Simulation summary

Task: estimate the PBEsol+DMFT at 600 K result for perovskite CrLuO3.
Answer: DMFT magnetic-ion character of the band-edge states (lesser of the two edge values, 0 if there is no gap or a broad band defines it) 78 % and average long-lived magnetic moment of the Cr atoms from DMFT 2.9 μ_B

Task: estimate the optB88-vdW result for AlB3P4 in C2/m.
Answer: density of states within about 0.4 eV of the Fermi energy 0.079 states/eV per atom

Q: What does PBE give for L12 Co3Ta?
A: The density of states within about 0.2 eV of the Fermi energy is 0.909 states/eV per atom and the mean magnitude of the group velocity on the Fermi surface is 2.686 10⁵ m/s.

Task: estimate the PBE result for Bi2CdS4 in Fd-3m.
Answer: m*_DOS,h 4.491 m_0 and splitting between the top two valence bands at the VBM 0.00 eV

Q: What does HSE06 give for polar orthorhombic O2Zr?
A: The calculated E_gap is 5.54 eV.
When O2Zr (phase not stated) is measured, the band gap is 5.6 eV.

Task: estimate the PBEsol result for Nb2C in P-3m1.
Answer: density of states within about 0.2 eV of the Fermi energy 0.482 states/eV per atom, mean magnitude of the group velocity on the Fermi surface 3.048 10⁵ m/s, free-carrier plasma energy averaged over all directions 3.241 eV, Drude ħω_p (ab-plane component) 3.188 eV, ⟨ρλ⟩ (orientational average) 18.74 10⁻¹⁶ Ω m² and ρλ perpendicular to the c-axis 19.02 10⁻¹⁶ Ω m²

Q: What does r2SCAN+U+rVV10 give for Rb2CrCl6 in Fm-3m?
A: The calculated Eg^dir is 0.18 eV.

Task: estimate the PBE result for CsF6Mo in C2/m.
Answer: largest atomic magnetic moment 0.51 μ_B, spontaneous magnetization 0.07 T and lowest energy among non-FM spin configurations, referenced to FM 0.0 meV per magnetic atom

Q: What does r2SCAN give for LiN2V in P4/nmm?
A: The net magnetic moment μ is 0.00 μB/atom.

Q: What does r2SCAN give for Au2Ba4Li in P3m1?
A: The mass per unit volume is 5.06 g/cm³ and the cohesive energy is 2.85 eV per atom.

Q: What does LDA give for Al4Co3Ni in Im-3m (remark: doubtful: it includes the strain energy of another functional's geometry)?
A: The energy relative to the composition-weighted average of NiAl and CoAl in their Pm-3m forms is 16.52 meV/atom.

Q: What does LDA give for GeN2Zn in R-3m?
A: The atomic volume is 9.3 Å³ per atom.
As measured, GeN2Zn (Pna21) has a volume of 11.40 Å³/atom (diffraction).

Q: What does HSE06 give for BeH4Li2 in Fd-3m?
A: The calculated E_gap is 5.01 eV.

Task: estimate the PBEsol result for rutile O2Sn in P4_2/mnm.
Answer: a-axis lattice constant 4.773 Å, cell length c 3.217 Å, mass per unit volume 6.830 g/cm³, mean nearest-neighbor separation 2.067 Å, shortest center-to-vertex distance in the Sn coordination polyhedron 2.067 Å and maximum distance from Sn to its first-shell neighbors 2.073 Å
Experiment gives O2Sn (P42/mnm) a = 4.737, c = 3.186 Å (rutile, low temperature) and a density of 7 g/cm³ (tetragonal).

Q: What does r2SCAN give for BeF4LiNa in P6_3?
A: The atomic volume is 12.2 Å³ per atom.

Q: What does GW (G0W0 from r2SCAN) give for BaMgSe2 in R-3m (start: r²SCAN)?
A: The calculated E_gap is 3.28 eV.